When Cr3N2 in I4/mmm, tetragonal is calculated with DFT-r2SCAN, the density is 6.14 g/cm³, the energy above competing phases is 83 meV/atom, the cohesive energy is 4.61 eV/atom and the states at Fermi level is 0.10 per eV per atom.
We ran r2SCAN+rVV10 on EuIn2O4 in Fd-3m and found that its largest atomic moment is 6.47 μB, its magnetisation is 0.00 T and its lead of parallel spins over the best other order is -5.3 meV per magnetic atom.
We ran r2SCAN+rVV10 on CoCu2AgAu7O2 in R3m, rhombohedral and found that its volume is 14.5 Å³ per atom.
We ran r2SCAN, quasi-harmonic to first order on defect chalcopyrite CdAl2S4 and found that its mean linear thermal expansion at 300 K by r2SCAN is 6.6 10⁻⁶/K, its mean linear thermal expansion from 300 to 1000 K by r2SCAN is 7.5 10⁻⁶/K and its mean Grüneisen parameter at 300 K by r2SCAN is 0.55.
When KSbSe2 in C2/c, monoclinic is calculated with DFT-r2SCAN, the electronic permittivity by r2SCAN is 6.25.
When Cu3BS3 in Cc is calculated with DFT-r2SCAN, the net magnetic moment is 0.00 μB per atom.
We ran DFT-r2SCAN on NaCdP in P4/nmm, tetragonal and found that its electronic permittivity is 8.84, its lowest optical vibration at Γ is 85 cm⁻¹, its highest vibration at Γ, with the longitudinal shift is 293 cm⁻¹ and its mean frequency of the polar vibrations is 140 cm⁻¹.
When Li2CO3 in C2/m, monoclinic is calculated with HSE06@PBE, the calculated smallest direct gap is 6.803 eV. As measured, Li2CO3 (C2/c) has an optical gap of 7.5 eV (roughly, between 7.1 and 7.6 eV by the onset's assumed shape, at 295 K, by reflection electron energy loss spectroscopy).
We ran r2SCANh on BaMnZnP2 in I-4m2, tetragonal and found that its calculated least direct gap is 1.47 eV and its density is 4.91 g/cm³.
We ran r2SCAN+D3 on OsC3O3I2 in C2/m and found that its density is 4.44 g/cm³ and its energy above competing phases is 29 meV/atom.
We ran DFT-r2SCAN on orthorhombic YPdAl and found that its volume is 19.8 Å³ per atom.
We ran DFT-r2SCAN on TiVB2 in Amm2, orthorhombic and found that its plasma energy in r2SCAN is 4.52 eV, its resistivity at 300 K of a square wire 8 nm wide in r2SCAN is 14.3 μΩ cm, its phonon-limited resistivity at 77 K by Ziman's formula in r2SCAN is 0.51 μΩ cm, its rise of the phonon-limited resistivity with temperature at 300 K in r2SCAN is 0.50 % per K, its Drude lifetime of the electrons at 300 K is 17.2 fs and its ratio of the highest to the lowest resistivity by direction in r2SCAN is 2.72.
When AgVCl4 in Imma, orthorhombic is calculated with r2SCAN+rVV10, the calculated least direct gap is 0.48 eV.
When Tl5Tm2Bi3Te10 in Cmcm, orthorhombic is calculated with r2SCAN+rVV10, the density is 7.78 g/cm³ and the energy above competing phases is 36 meV/atom.
We ran DFT-r2SCAN on rock-salt SnTe (spin polarisation off) and found that its volume is 32.3 Å³ per atom. Experiment gives SnTe (Fm-3m) a volume of 31.45 Å³/atom (diffraction).
When TiSe2O6 in P21/c, monoclinic is calculated with r2SCAN+rVV10 (remark: doubtful: it includes the strain energy of another functional's geometry), the formation energy is -1.71 eV per atom.